Simulation summary

MgGe2HfO5 [P3m1]
functional: GGA-PBE
hole eff. mass (directional harmonic avg.): 4.494 m0

2H-silicon carbide [P63mc], (10-10) biaxial strain, ε = -2.25%
functional: GGA-PBEsol
minimum optical phonon frequency ω_min at the Γ point (imaginary modes negative): 248.4 cm^-1
orientation-averaged phonon thermal conductivity at 300 K: 648.8 W/(m·K)
in-plane (⊥ c) lattice thermal conductivity at 300 K: 669.7 W/(m·K)
c-axis κ_lat at 300 K: 607.1 W/(m·K)
isotropic average of the lattice thermal conductivity tensor at 300 K in the absence of isotopic disorder: 746.9 W/(m·K)
experimental value: unstrained SiC (4H, P63mc): thermal conductivity 345 W/(m K) (single crystal, along c, 300 K, semi-insulating); unstrained SiC (6H, P63mc): thermal conductivity 4.9 W/(cm K), or 490 W/(m K) (300 K); unstrained SiC (α, P63mc): thermal conductivity 490 W/(m K) (in the basal plane)

brucite MgH2O2, -0.5% strain applied along the [11-20] axis
functional: PBE+rVV10L
energy difference ΔE with respect to the unstrained lattice: 0.153 meV per atom
longitudinal stress in uniaxial tension (+) or compression (−): -0.742 GPa

Tl2HfF6 [Fm-3m]
functional: r2SCAN+rVV10
density: 7.32 g/cm³
cohesion energy: 4.98 eV/atom

CuAl [P4/nmm]
functional: GGA-PBE
average DOS within approximately ±0.2 eV of the Fermi level: 0.247 states/eV per atom
average v_F: 9.412 10⁵ m/s

Zn2SnGeN4 [I-42m]
functional: r²SCAN
volume per atom: 12.3 Å³/atom

ordered Zr0.25Hf0.75N [Pm-3m]
functional: r²SCAN
minimum optical phonon frequency ω_min at the Γ point (imaginary modes negative): 145.4 cm^-1
electron-phonon coupling strength λ: 0.917
300 K electron mean free path: 4.464 nm

zinc(II) oxide [F-43m], (001) biaxial strain, ε = +2.4%
functional: Tersoff (force field)
minimum optical phonon frequency ω_min at the Γ point (imaginary modes negative): 535.4 cm^-1

ZrHfN2 [P-6m2]
functional: MACE-MPA-0 (machine-learned potential)
minimum optical phonon frequency ω_min at the Γ point (imaginary modes negative): 149.3 cm^-1

CaCr2Se4 [Fd-3m]
functional: r²SCAN
maximum local magnetic moment: 3.03 μB
magnetization: 0.41 T
ferromagnetic stabilization energy relative to the lowest competing magnetic order: 29.1 meV per magnetic atom

CdZrB2O6 [R-3c]
functional: r²SCAN
volume per atom: 11.1 Å³/atom

ordered Cs0.75Li0.25F [Pm-3m]
functional: GGA-PBE
average ε_∞: 2.232
directionally averaged long-wavelength refractive index: 1.494
birefringence (n_e − n_o): 0.000

ReSr2LiO6 [R-3]
functional: an independent-particle absorption spectrum (r2SCAN, shifted to HSE06's gap)
birefringence at a wavelength of 589 nm: 0.000
RI at 589 nm: 2.34
calculated offset of the absorption edge above E_g: 0.34 eV

ZnCdBeTe3 [P3m1]
functional: GGA-PBEsol
bulk modulus B_0: 49 GPa

Ir4Fe2Mn2B [P4/mmm]
functional: r²SCAN
density: 14.15 g/cm³
decomposition energy (negative if stable): 153 meV per atom
cohesion energy: 5.79 eV/atom
electronic DOS g(E_F): 0.42 per eV per atom

RhIn2Na3S6 [C2/m]
functional: r2SCANh
volume per atom: 19.8 Å³/atom

Cd2SSe [P3m1], P substituting for S, 1 in 9
functional: GGA-PBE
cell parameter a: 4.287 Å
length of lattice vector c: 7.026 Å
average of the 4 shortest interatomic distances from the doping site: 2.525 Å
volume change per atom: 0.059 %

SnFeMn2 (100) [Ama2], thickness t = 4.3 Å
functional: GGA-PBE
remark: doubtful
surface energy: 1.32 J m⁻²

LuNi [Pnma]
functional: r²SCAN
bulk modulus B_0: 96 GPa

Ga2PtZr2 [P4/mbm]
functional: r²SCAN
formation energy: -0.92 eV/atom

FeLa2Ge6 [Amm2]
functional: r²SCAN
density: 6.52 g/cm³
cohesion energy: 4.40 eV/atom
electronic DOS g(E_F): 0.456 per eV per atom

CdSnAs2 [R-3m], Al substituting for Sn, 1 in 7
functional: GGA-PBEsol
ΔE_sub: -0.20 eV

HfSiC2 [P-4m2], (001) biaxial strain, ε = +1%
functional: GGA-PBEsol
calculated band-gap energy: 0.00 eV

wurtzite indium(III) antimonide [P63mc]
functional: GGA-PBEsol
remark: without LO-TO splitting
ω_max(Γ): 175 cm^-1
experimental value: InSb (zinc blende, F-43m): highest zone-centre phonon 180 cm⁻¹ (Raman spectroscopy)